Simulation summary

## orthorhombic SrSnO<sub>3</sub> in Pnma, orthorhombic, O 1s photoelectron line
HSE results
BE relative to the VBM: 526.38 eV

## K2Mn7Fe4O20(OH)2 in P1
r2SCAN+U results
ρ<sub>calc</sub>: 4.57 g/cc

## US4I in P-1
r2SCAN+rVV10 results
size of the spin moment per uranium atom with spin-orbit interaction included: 1.18 μB
total spin magnetic moment with spin-orbit coupling: 0.98 μB per formula unit

## C<sub>10</sub>H<sub>4</sub>F<sub>2</sub>O<sub>2</sub>Se in Pnma, orthorhombic
HSE06+D3 results
atomic volume: 11.8 Å^3/atom

## mawsonite (Cu<sub>6</sub>Fe<sub>2</sub>SnS<sub>8</sub>)
r²SCAN results
atomic volume: 17.9 Å^3/atom
measured: volume 18.22 Å³/atom (diffraction)

## V2CrFe in P4/mmm
r²SCAN results
magnetisation μ<sub>0M</sub>: 0.12 T
spin polarization P at the Fermi energy: 3 %

## Cd2MnPuO6 in R-3
r2SCAN+U results
heat of formation: -2.08 eV/atom

## CrNbS5 in P21/m
r2SCAN+rVV10 results
stiffness matrix element C<sub>44</sub>: 28.4 GPa
stiffness matrix element C<sub>55</sub>: 20.9 GPa
stiffness matrix element C<sub>66</sub>: 29.7 GPa
stiffness matrix element C<sub>15</sub>: -12.5 GPa
stiffness matrix element C<sub>25</sub>: -2.6 GPa
stiffness matrix element C<sub>35</sub>: -8.7 GPa

## CrB-type VB in Cmcm
HSE06 with spin–orbit coupling results
intrinsic electrical conductivity in the a direction divided by the relaxation time at 300 K: 270 ×10¹⁸ per Ω m s
intrinsic electrical conductivity in the a direction divided by the relaxation time at 600 K: 270 ×10¹⁸ per Ω m s
intrinsic electrical conductivity in the a direction divided by the relaxation time at 900 K: 270 ×10¹⁸ per Ω m s
σ<sub>bb</sub>/τ at zero doping and T = 300 K: 400 ×10¹⁸ per Ω m s
σ<sub>bb</sub>/τ at zero doping and T = 600 K: 400 ×10¹⁸ per Ω m s
σ<sub>bb</sub>/τ at zero doping and T = 900 K: 400 ×10¹⁸ per Ω m s

## SrNb3Se6 in P63/mcm
r2SCAN+rVV10 results
Im ε<sub>inter</sub> at ħω = 3 eV: 8.8
Im ε<sub>inter</sub> at ħω = 5 eV: 10

## SrFePdAl<sub>5</sub> in Imm2, orthorhombic
r²SCAN results
density of states at the Fermi energy: 0.34 per eV per atom

## Ca<sub>5</sub>Mg<sub>2</sub>Zn in Pbam, orthorhombic
r²SCAN results
Im ε<sub>inter</sub> at ħω = 0.5 eV: 108
Im ε<sub>inter</sub> at ħω = 0.75 eV: 49
Im ε<sub>inter</sub> at ħω = 1 eV: 23
Im ε<sub>inter</sub> at ħω = 1.25 eV: 13
Im ε<sub>inter</sub> at ħω = 1.5 eV: 9.0
Im ε<sub>inter</sub> at ħω = 2 eV: 5.8

## La(CN<sub>2</sub>)Cl in P2<sub>1</sub>/m, monoclinic, native N interstitial
r2SCAN with HSE06 band edges results
remark: further charges may be stable
(−1/−3) defect level above the top of the valence band: 3.00 eV
(−1/−3) defect level below the bottom of the conduction band: 1.66 eV

## Ti4Zn5 in I4/mmm
r²SCAN results
density of states at the Fermi energy: 0.40 per eV per atom

## NbMn4Pt15 in P4/mmm
r²SCAN results
heat of formation: -0.57 eV/atom

## Fe<sub>3</sub>Ir in P4/mmm, tetragonal
GGA-PBEsol results
a-axis lattice constant: 4.123 Å
cell length c: 2.884 Å

## hexagonal La2O3 in P-3m1
SCAN results
ρ<sub>calc</sub>: 6.64 g/cc
measured: density 6.51 g/cm³ (theoretical full density)

## Al<sub>5</sub>N<sub>2</sub>AsSb<sub>2</sub> in R3m, rhombohedral
GGA-PBEsol results
heat of formation: -0.18 eV/atom

## Zr2SbP in P63/mmc, holes
HSE06 with spin–orbit coupling results
maximum PF/τ at 300 K: 0.90 ×10¹⁰ W/(m K² s)
maximum PF/τ at 600 K: 2.3 ×10¹⁰ W/(m K² s)
maximum PF/τ at 900 K: 2.8 ×10¹⁰ W/(m K² s)

## 2H delafossite CuAlO<sub>2</sub>, biaxially strained by -2.4% in the (11-20) plane
r2SCAN+D3(BJ)-ATM results
remark: without LO-TO splitting
maximum zone-center phonon frequency (no LO-TO splitting): 906 cm-1
measured: unstrained CuAlO2 (rhombohedral delafossite, R-3m): highest zone-centre phonon 767.2 cm⁻¹ (Raman spectroscopy)

## Cu2PbO2 in C2/c
HISS results
atomic volume: 15.4 Å^3/atom
measured: volume 15.08 Å³/atom (diffraction)

## Sn<sub>7</sub>GeO<sub>16</sub> in Immm, orthorhombic, Ge vacancy, under the most favorable growth conditions for the defect
r2SCAN with HSE06 band edges results
ΔH<sub>f</sub> (E<sub>F</sub> = E<sub>VBM</sub> + E<sub>g</sub>/2): 8.67 eV

## Mn<sub>2</sub>IrCo<sub>2</sub>PdGa<sub>2</sub> in P-4m2, tetragonal
GGA-PBEsol results
remark: doubtful: two programs disagree under PBEsol
index of refraction n for 589 nm light: 3.449
k (589 nm): 3.002

## Fe3CoPd2Ni6 in Pm, neutral Co-on-Pd antisite (next to 4 Fe, 6 Ni and 2 Pd), 24-atom cell
r2SCAN+rVV10 results
density of states within about 0.4 eV of the Fermi energy: 0.557 states/eV per atom
spin polarization P close to the Fermi level: -49.20 %
total magnetization of the cell: 33.97 μB
highest spin moment of any atom: 3.252 μB